DFT results

formula & space group & case & method & remark & result & experiment \\
\hline
KLi2(OH)3 & P2_1/m, No. 11 & - & HSE & - & high-frequency relative permittivity 2.35; n 1.53; n_max − n_min 0.028; sub-bandgap reflectance 0.044; clamped-ion polarisability 6.14 Å³ per formula unit & - \\
cubic BaF2 & Fm-3m & interstitial Ba & r²SCAN with HSE06 band edges & further charges may be stable & transition level ε(+2/+1) measured from the VBM 7.04 eV; transition level ε(+2/+1) measured down from the CBM 1.73 eV; transition level ε(+1/0) measured from the VBM 7.57 eV; transition level ε(+1/0) measured down from the CBM 1.20 eV & - \\
melt-quenched amorphous nickel-tungsten (70 at.% Ni and 30 at.% W) & - & - & r²SCAN & a learned potential made the glass; some cells are partly ordered & vibrational specific heat (harmonic, T = 100 K) 0.152 J/g·K; vibrational specific heat (harmonic, T = 150 K) 0.198 J/g·K; vibrational specific heat (harmonic, T = 200 K) 0.221 J/g·K; vibrational specific heat (harmonic, T = 250 K) 0.233 J/g·K; vibrational specific heat (harmonic, T = 300 K) 0.241 J/g·K; vibrational specific heat (harmonic, T = 400 K) 0.248 J/g·K & - \\
Sr0.114Ba0.886O2 & I4/mmm & random alloy & HSE & - & theoretical SOC-corrected band gap 3.92 eV; theoretical bandgap bowing coefficient b -0.14 eV & - \\
Sr2TeBrCl & C2/m, No. 12 & - & r²SCAN + SOC & - & spin splitting ΔE_VB 0.00 meV; spin-splitting parameter α of the valence band 0.00 eV Å; CB spin splitting 0.00 meV; conduction-band spin-splitting constant α 0.00 eV Å & - \\
Ca2NiC2 & C2/c & - & PBEsol+DMFT at 600 K with a fixed double counting, paramagnetic & - & DMFT spectral gap in the paramagnetic state 0.0 eV; DMFT mass enhancement 1/Z 1.03; Sommerfeld constant per formula unit calculated within DMFT 7.2 mJ/(mol K²); largest unscreened (instantaneous) local moment along one axis within DMFT 0.96 μB; largest screened local moment along one axis from paramagnetic DMFT 0.00 μB & - \\
sphalerite-type cadmium telluride & - & +1.5% shear strain between [001] and [110] & HSE & - & theoretical E_g (direct) 1.464 eV; strain-induced change in total energy 0.509 meV atom⁻¹; shear stress 0.307 GPa & unstrained CdTe (F-43m): band gap 1.56 eV (0 K) \\
La3PSe2 & C2/c, No. 15 & - & r²SCAN+rVV10 & - & reflectivity (450 nm) 22 %; reflectivity (550 nm) 16 %; reflectivity (633 nm) 8 %; reflectivity (650 nm) 7 % & - \\
ScZrMo4 & F-43m, No. 216 & Ba as a dilute alloying solute & r²SCAN & it replaces Zr & ΔH_soln (at solute saturation) 4.14 eV; ΔV 8.6 Å³ per solute atom & - \\
KCdSbSe3 & P2_1/m, No. 11 & - & r²SCAN+rVV10 & - & antimony 5p occupation number per atom 2.4; selenium 4p occupation number per atom 4.8; normalized first moment of the occupied Se 4p projected density of states about the VBM -1.91 eV & - \\
RbCsHgTe & F-43m & - & GGA-PBEsol & - & lowest Γ-point phonon frequency excluding acoustic modes (imaginary reported as negative) 31.16 cm-1; mean clamped-ion dielectric constant 6.590; polarization-averaged long-wavelength refractive index 2.567; optical birefringence (extraordinary minus ordinary) 0.000 & - \\
Ca3TeSe2 & Immm, No. 71 & - & r²SCAN+rVV10 shifted to the HSE06 gap & - & long-wavelength index of refraction 2.32; high-frequency relative permittivity 5.38; refractive index n (λ = 589 nm) 2.45; birefringence Δn at long wavelengths 0.004; birefringence at 589 nm 0.010; absorption threshold for vertical transitions at α = 1 μm⁻¹ 3.20 eV & - \\
V3Cr & P4/mmm, No. 123 & - & SevenNet-l3i5 (machine-learned potential) & - & lowest Γ-point phonon frequency excluding acoustic modes (imaginary reported as negative) 151.6 cm-1 & - \\
Pb2HoAl3O8 & Pn-3m, No. 224 & - & r²SCAN & - & K_0 110 GPa & - \\
LiCa3In & Cmcm, No. 63 & - & r²SCAN & - & density ρ 2.53 g/cm^3; energy relative to the most stable decomposition products 21 meV atom⁻¹; E_coh 2.34 eV per atom; density of states at the Fermi level 0.61 per eV per atom & - \\
NdPdAs & P63/mmc & - & r²SCAN & - & C11 193 GPa; C12 99.7 GPa; C13 64.9 GPa; C33 131 GPa; C44 38.7 GPa & - \\
CaZn2GaAl & Imm2, No. 44 & - & r²SCAN & - & Bader volume averaged over Ca sites 14.3 Å3; Bader volume averaged over Zn sites 20.4 Å3; Bader volume averaged over Ga sites 25.6 Å3; Bader volume averaged over Al sites 13.4 Å3 & - \\
BaCaPd2Zn2 & P-3m1 & - & r²SCAN & - & orbital-resolved DOS at E_F for Ba 5d (eV⁻¹ per Ba atom) 0.53; orbital-resolved DOS at E_F for Ca 3d (eV⁻¹ per Ca atom) 0.28; orbital-resolved DOS at E_F for Pd 4d (eV⁻¹ per Pd atom) 0.10; orbital-resolved DOS at E_F for Zn 3d (eV⁻¹ per Zn atom) 0.005 & - \\
M'-yttrium tantalate & P2/c, No. 13 & - & HSE & - & theoretical widest gap in the density of states around E_F 5.764 eV; theoretical occupied-unoccupied gap 5.764 eV & band gap 5.1 eV (powder, absorption edge and luminescence excitation) \\
rock-salt cerium monoxide & - & - & r²SCAN+U & - & net spin moment 0.00 Bohr magnetons per atom & - \\
(100) RbSrSb surface & P4/nmm, No. 129 & 8.4 Å film & DFT-LDA & - & VBM depth below vacuum 3.46 eV & - \\
Y4MgRu3 & P4/mmm & - & r²SCAN & - & interband ε_2 at 0.5 eV 72; interband ε_2 at 0.75 eV 33; interband ε_2 at 1 eV 29; interband ε_2 at 1.25 eV 26; interband ε_2 at 1.5 eV 20; interband ε_2 at 2 eV 16 & - \\
C12H8O14Sr2 & P-1, No. 2 & - & r²SCAN+rVV10 & - & m_e* (DOS) 8.9 m_0; effective density of states in the conduction band at room temperature 6.7e+20 cm⁻³; splitting between the lowest and second-lowest conduction bands 1.04 eV; m_h 2.6 m_0; hole DOS mass m_dh 3.1 m_0; effective density of states in the valence band at room temperature 1.3e+20 cm⁻³ & - \\
glassy Sn0.29In0.28Al0.25Zn0.18Ox & - & - & r²SCAN+rVV10 & a learned potential made the glass & density ρ 5.81 g/cm^3 & - \\